Task: estimate the r2SCAN result for Ta3NbV8 [P3m1].
Answer: calculated band gap with SOC 0.00 eV

Task: estimate the r2SCAN result for YCu4Al8 [I4/mmm, no. 139].
Answer: ρ(300 K) 14.0 uOhm cm

Q: What does r2SCAN give for Pd4Ge3Si [Pm, no. 6]?
A: The interband imaginary permittivity ε″ at 0.5 eV is 51, the interband imaginary permittivity ε″ at 0.75 eV is 30, the interband imaginary permittivity ε″ at 1 eV is 26, the interband imaginary permittivity ε″ at 1.25 eV is 21, the interband imaginary permittivity ε″ at 1.5 eV is 20 and the interband imaginary permittivity ε″ at 2 eV is 21.

Q: What does r2SCAN+U give for Ba4Mn3AmO12 [R-3m, no. 166]?
A: The electron occupation of the 5p subshell per barium atom is 5.9, the normalized first moment of the occupied Ba 5p projected density of states about the VBM is -11.39 eV, the electron occupation of the 3d subshell per manganese atom is 4.8, the normalized first moment of the occupied Mn 3d projected density of states about the VBM is -4.22 eV, the electron occupation of the 6d subshell per americium atom is 1.6 and the normalized first moment of the occupied Am 6d projected density of states about the VBM is -3.58 eV.

As measured, NaNO2 (Imm2) has a volume of 13.00 Å³/atom (30 K, diffraction).
Task: estimate the MACE-MPA-0 (machine-learned potential) result for NaNO2 [Amm2, no. 38] (remark: doubtful: it relaxed to a cell whose proportions differ from the given one's by over 8%).
Answer: cell volume per atom 15.6 Å^3/atom

Task: estimate the r2SCAN result for SrPtZn2 [Cmcm, no. 63].
Answer: mean Bader charge on strontium atoms 1.37 e, mean Bader charge on platinum atoms -1.42 e and mean Bader charge on zinc atoms 0.02 e

Q: What does r2SCAN+U+rVV10 give for Mn3PtO8 [R-3m, no. 166] (at 300 K)?
A: The κ_L along a is 89 W/m·K, the b-direction phonon thermal conductivity k_ph is 89 W/m·K and the κ_L,c is 4.8 W/m·K.

Q: What does rVV10 give for an As substitutional on S (AsS) (site 2 of 5) in NbW2S5Te [Cm, no. 8] (10% As)?
A: The N(E) within ~0.4 eV of E_F is 0.514 states/eV per atom.

Task: estimate the r2SCAN result for MgNiSi [Pnma, no. 62].
Answer: width of the hyperbolic frequency range 0.00 eV and mean imaginary part of the interband dielectric function from 800 to 2500 nm 39

Task: estimate the r2SCAN with HSE06 band edges result for Ag on Zn's site in Ag2ZnSnS4 [I-42m] (in the growth that favours it most) (remark: further charges may be stable).
Answer: E_f(q = +1, E_F = E_VBM) 1.05 eV and E_f(q = -1, E_F = E_VBM) 0.89 eV

Q: What does r2SCAN+rVV10 shifted to the HSE06 gap give for Na2CdGeS4 [I-4, no. 82]?
A: The real part of the refractive index at 589 nm with the electric field perpendicular to c is 2.21 and the refractive index along the c axis at 589 nm is 2.15.

Q: What does r2SCAN+rVV10 with HSE06 band edges give for a Pb2OClF(001) (Cmme)/Al2O3(01-12) (R-3c) heterostructure?
A: The hole barrier from Pb2OClF into Al2O3 is 0.705 eV and the electron barrier from Al2O3 into Pb2OClF is -4.15 eV.

Q: What does r2SCAN+rVV10 give for CsLaSn2Br8 [P-1, no. 2]?
A: The EFG V_zz (Cs) is -8.29 ×10²¹ V/m², the cesium electric field gradient (EFG) asymmetry parameter is 0.90, the Cs quadrupolar coupling magnitude is 0.687 MHz, the highest zero-field quadrupole resonance frequency of the Cs nuclei is 0.134 MHz, the EFG V_zz (La) is 6.07 ×10²¹ V/m² and the lanthanum electric field gradient (EFG) asymmetry parameter is 0.16.

Q: What does r2SCAN give for NiRhP [P4/nmm, no. 129]?
A: The spectral reflectance R(λ) at 450 nm is 45 %, the spectral reflectance R(λ) at 550 nm is 53 %, the spectral reflectance R(λ) at 633 nm is 50 % and the spectral reflectance R(λ) at 650 nm is 50 %.

Q: What does r2SCAN give for GaPO3Se [P1]?
A: The EFG V_zz (Ga) is -5.17 ×10²¹ V/m², the gallium electric field gradient (EFG) asymmetry parameter is 0.57, the Ga quadrupolar coupling magnitude is 21.4 MHz, the highest zero-field quadrupole resonance frequency of the Ga nuclei is 11.3 MHz, the EFG V_zz (P) is 1.05 ×10²¹ V/m² and the phosphorus electric field gradient (EFG) asymmetry parameter is 0.81.

Task: estimate the r2SCAN result for Cs3Ca2F7 [I4/mmm, no. 139].
Answer: convex hull distance ΔE_hull 0.0 meV atom⁻¹, cohesive energy 4.63 eV/atom and ρ 4.19 g/cm^3

Task: estimate the r2SCAN+rVV10 result for WTeSe3Br [P-1].
Answer: EFG V_zz (W) -8.65 ×10²¹ V/m², tungsten electric field gradient (EFG) asymmetry parameter 0.94, EFG V_zz (Te) 74.5 ×10²¹ V/m², tellurium electric field gradient (EFG) asymmetry parameter 0.02, EFG V_zz (Br) 32.7 ×10²¹ V/m² and bromine electric field gradient (EFG) asymmetry parameter 0.20

Q: What does r2SCAN shifted to the HSE06 gap give for CsK2CuO2 [I4/mmm]?
A: The long-wavelength limit of the optical refractive index n_∞ is 1.82, the ε_inf is 3.32, the real part of the complex refractive index at 589 nm is 1.89, the double refraction at long wavelengths is 0.053, the birefringence (λ = 589 nm) is 0.068 and the V-number is 16.

Task: estimate the r2SCAN with HSE06 band edges result for a Mg substitutional on Sb (MgSb) in Sb2(SO4)3 [P21/c, no. 14] (site 4e at 0.35 0.06 0.78) (remark: further charges may be stable).
Answer: (0/1−) acceptor level above the valence band 1.51 eV and (0/1−) acceptor level below the conduction band 4.07 eV

Task: estimate the r2SCAN result for Ruddlesden–Popper Ba3Zr2O7.
Answer: cell volume per atom 16.1 Å^3/atom

Task: estimate the r2SCAN result for SrTaNbIr2 [I-4m2, no. 119].
Answer: shear modulus 58.5 GPa, modulus of elasticity 154 GPa, Poisson's ratio 0.32, ρ 11.6 g/cm^3, K 139 GPa and universal anisotropy index A^U 0.19

Task: estimate the r2SCAN+rVV10 with HSE06 band edges result for a P substitutional on Se (PSe) in Ga2TeSe4 [I4/m, no. 87] (in the growth that favours it most).
Answer: E_f(q = +1, E_F = E_VBM) 1.54 eV, E_f(q = 0, E_F = E_VBM) 1.62 eV and E_f(q = -1, E_F = E_VBM) 2.02 eV

Task: estimate the PET-MAD-S 1.6 (machine-learned potential) result for defect chalcopyrite CdAl2Te4 [I-4].
Answer: cell volume per atom 32.9 Å^3/atom

Q: What does r2SCAN+rVV10 and r2SCAN give for TeO2 [P-1, no. 2]?
A: The effective longitudinal optical phonon frequency is 60 meV.

Task: estimate the HSE06 result for Ag4SeF2 [I4/mmm, no. 139].
Answer: calculated band-gap energy 1.87 eV

Task: estimate the r2SCAN+rVV10 result for TiSnSe4 [C2/m].
Answer: plasma energy 1.93 eV, Fermi velocity v_F (rms) 3.67 ×10⁵ m/s, figure of merit ρ_0λ 52.9 ×10⁻¹⁶ Ω m², minimum plasma frequency 1.49 eV, maximum plasma frequency 2.13 eV and ρλ product along the best axis 40.2 ×10⁻¹⁶ Ω m²

Task: estimate the r2SCAN result for YBiF6 [Fm-3m, no. 225] (remark: without LO-TO splitting).
Answer: highest-frequency Γ mode without LO–TO splitting 572 cm⁻¹

Task: estimate the r2SCAN result for BaCaLa [P4/nmm, no. 129].
Answer: ρ 3.60 g/cm^3

Q: What does PBEsol give for InAl2P2As [I-4m2, no. 119] (on the lattice of GaAl2P2As)?
A: The lowest zone-center optical phonon frequency (negative if imaginary) is 68.31 cm⁻¹.

Q: What does r2SCAN give for HfRh3Ge2 [P63/mmc]?
A: The average Bader volume of Hf is 13.0 Å³, the average Bader volume of Rh is 16.7 Å³ and the average Bader volume of Ge is 13.8 Å³.

Q: What does r2SCAN+rVV10 give for Tl3InSb2Se6 [C2/m, no. 12]?
A: The heat of formation is -0.47 eV/atom.

Task: estimate the r2SCAN result for Sc5MgIn3 [P63/mcm, no. 193].
Answer: average energy of a set of vacancies 1.41 eV